Calculated properties

Task: estimate the MACE-MPA-0 (machine-learned potential) result for Pd.
Answer: isotropic aggregate VP 4.214 km/s, vt (polycrystal) 2.016 km/s and elastic-constant Debye temperature TD 270.6 K
In experiments on it, the longitudinal speed of sound is 4.57 km/s (ultrasonic), the transverse speed of sound is 1900 m/s (fcc) and the Debye temperature is 275 K (from elastic constants, elastic constants extrapolated to 0 K).

Q: What does DFT (LDA) give for LaLuO3 (P-6m2)?
A: The volume per atom is 19.2 Å3/atom.

Q: What does r2SCAN+U give for NiIrO₄ (Cmmm)?
A: The volume per atom is 10.4 Å3/atom.

Task: estimate the DFT-r2SCAN result for fluorite-type NbH₂ (-2.4% uniaxial strain along [001]).
Answer: lowest optical phonon frequency at Γ (imaginary shown as negative) 1054 cm-1, phonon-induced electrical resistivity parallel to the basal plane at 300 K 12.58 μΩ-cm, c-axis electron-phonon resistivity at 300 K 15.38 μΩ-cm, e-ph coupling constant 0.472 and electronic MFP λe (T = 300 K) 6.577 nm

Q: What does PET-OMAD-S (machine-learned potential) give for CaGe2 (P-3m1)?
A: The volume per atom is 22.5 Å3/atom.

Task: estimate the DFT-r2SCAN result for KNb3O7 (Pmmm).
Answer: calculated E_gap 0.00 eV

Q: What does DFT-HSE06 give for TlTaKrCl₆ (F-43m)?
A: The calculated direct band gap is 3.91 eV.

Q: What does r2SCAN+rVV10 give for LiAuF4 (I4/mcm)?
A: The mass per unit volume is 5.36 g/cm³, the ΔE vs. competing phases is 89 meV/atom and the cohesive energy (E_coh) is 3.34 eV atom⁻¹.

Task: estimate the DFT-r2SCAN result for Cd₃InGaO₆ (R3m) (remark: doubtful: the gap is so narrow that the bands may be crossed or inverted).
Answer: calculated min. direct gap 0.085 eV

Task: estimate the PBE0 result for zinc blende AlP (F-43m) (-1% biaxial strain in the (001) plane).
Answer: calculated min. direct gap 4.985 eV
As measured, unstrained AlP (F-43m) has a smallest direct gap of 3.62 eV (experimental value from Madelung's handbook).

Task: estimate the DFT-r2SCAN result for Ba₆Pr₂Ga₄O₁₅ (Cmc2₁) (no spin).
Answer: volume per atom 15.8 Å3/atom

Task: estimate the DFT-r2SCAN result for Cr₂NiP (I-4).
Answer: maximum local moment m_max 2.86 μB, net magnetization 0.00 T and spin polarization ratio at the Fermi energy (absolute value) 0.0 %

Task: estimate the HSE06 with charged-cell correction result for a crystal of MoSe₂ grown at anion share 0.7 and a temperature of 1100 °C, with niobium doping of 10^20.6 per cm³.
Answer: acceptor energy level 0.151 eV

Task: estimate the r2SCAN+rVV10 result for Ac₂Os₂I (P-6m2) (remark: the magnetic order is undecided).
Answer: magnetic moment per atom 0.22 Bohr magnetons per atom

Q: What does LDA (VWN) give for BaAgSF (P4/nmm)?
A: The hole effective mass (harmonic mean over directions) is 0.738 m0.

Q: What does DFT-PBE give for L12 LaSn₃ (Pm-3m) (on the lattice of LaPb3)?
A: The density of states N(E) averaged over approximately EF ± 0.2 eV is 0.678 states/eV per atom.

Task: estimate the DFT-r2SCAN result for PdBe₄Cd (F-43m).
Answer: r2SCAN resistivity of a square wire of width 8 nm at 300 K 32.9 μΩ-cm

Q: What does DFT-r2SCAN give for Ti4Mo3Zn (P4mm) (remark: the magnetic order is undecided)?
A: The magnetic moment per atom is 0.16 Bohr magnetons per atom.

Q: What does DFT-r2SCAN give for EuBeSbO₅ (C2/c) (remark: the magnetic order is undecided)?
A: The magnetic moment per atom is 0.75 Bohr magnetons per atom.

Q: What does DFT-r2SCAN give for ZnHfF₆ (R-3)?
A: The magnetic moment per atom is 0.00 Bohr magnetons per atom.

Task: estimate the DFT-PBE result for Ba₂BiScO₆ (R-3) (no spin).
Answer: ΔEf -2.41 eV atom⁻¹

Task: estimate the r2SCAN+rVV10 result for orthorhombic SnS (Pnma).
Answer: E_exf per unit area 31.2 meV/Å²

Q: What does isotropic Eliashberg theory in PBEsol give for PdBi₂ (Pa-3)?
A: The isotropic Migdal–Eliashberg critical temperature is 0.3 K.
In experiments on PdBi2 (monoclinic, α), the superconducting temperature is 1.7 K.

Task: estimate the DFT-PBEsol result for HoRu₂Si₂ (I4/mmm).
Answer: full-QHA αV/3 at 300 K (PBEsol) 7.0 ppm/K and absolute value of the average CLTE at 300 K, calculated with PBEsol 6.8 ppm/K

Q: What does DFT-r2SCAN give for CaAu3Ge (P4/nmm)?
A: The mass per unit volume is 11.19 g/cm³, the ΔE vs. competing phases is 26 meV/atom, the cohesive energy (E_coh) is 3.74 eV atom⁻¹ and the N(EF) is 0.41 per eV per atom.

Q: What does DFT-PBEsol give for ZnHgSSe (R3m) (+1% biaxial strain in the (0001) plane, other dimensions held)?
A: The E_strain is 1.614 meV/atom and the ⟨σ∥⟩ (tension positive) is 1.350 GPa.

Q: What does DFT-r2SCAN give for Li₈Fe₃N₆ (P-4m2)?
A: The mass per unit volume is 3.30 g/cm³, the ΔE vs. competing phases is 126 meV/atom, the cohesive energy (E_coh) is 3.67 eV atom⁻¹ and the N(EF) is 0.12 per eV per atom.

Q: What does DFT-r2SCAN give for ScHI₂ (R3m) (temperature: 300, carriers: holes, doping: 19)?
A: The high-frequency dielectric constant used as input to AMSET is 6.2.

Q: What does PW91 give for C15 LaPt₂ (Fd-3m)?
A: The density of states N(E) averaged over approximately EF ± 0.2 eV is 0.373 states/eV per atom.

Q: What does PET-OMAD-S (machine-learned potential) give for ZrMo5N6 (C2/m)?
A: The lowest optical phonon frequency at Γ (imaginary shown as negative) is 142.0 cm-1.

Q: What does r2SCAN+rVV10 give for Cs₃(NO₃)I₂ (P321)?
A: The ΔEf is -1.38 eV atom⁻¹.

Task: estimate the DFT-PBEsol result for MoWC₂ (R-3m).
Answer: density of states N(E) averaged over approximately EF ± 0.2 eV 0.557 states/eV per atom and avg. Fermi velocity vF 6.387 10⁵ m/s